Tl2IBr (No. 51) was studied in r²SCAN+rVV10, where its separation ΔE between the top valence band and the next lower band at the hole band edge equals 0.08 eV, its smallest vertical gap to the next band up among states near the conduction band edge equals 0.34 eV, its smallest separation ΔE_min to the next band for near-edge hole states equals 0.00 eV and its mean in-plane effective mass of holes mh* equals 0.35 m_e.

Within r²SCAN, NaTlCrCl4 (No. 47) is found to have a maximum local moment m_max of 3.35 μB, a μ0M of 0.00 T and an energy of the lowest non-ferromagnetic order relative to the ferromagnetic state of -14 meV per magnetic atom.

Within r²SCAN, Ti6Sb2H (No. 115) is found to have a density of 6.12 g cm⁻³, an energy relative to competing phases of 21 meV/atom, a cohesive energy of the solid of 4.41 eV per atom and a density of states at the Fermi level of 0.80 per eV per atom.

In the lab, YOF (R-3m) shows a band gap of 7.2 eV (powder). Within HSE, tetragonal yttrium oxyfluoride is found to have a theoretical direct band gap of 6.89 eV.

As measured, unstrained BAs (zinc blende, F-43m) has a smallest direct gap of 4.12 eV (300 K, spectroscopic ellipsometry). Within r²SCAN, wurtzite boron arsenide (+2.4% (0001) biaxial strain) is found to have a theoretical minimum direct energy gap of 1.852 eV.

Zr5Ga4(10-12) (No. 193) was studied in r²SCAN, where its vacuum work function equals 4.00 eV.

Within PET-OMat, anharmonic (SCPH), static frequency at 300 K, on a structure that the potential relaxed and DFT didn't, Ba2Sr (Cmcm) (temperature: 300) is found to have a static SCPH frequency of the lowest zone-center optical mode at 300 K using an MLIP of 21 1/cm.

Within r²SCAN, PaPt2B2C (I4/mmm) is found to have a V/N of 12.8 Å³/atom.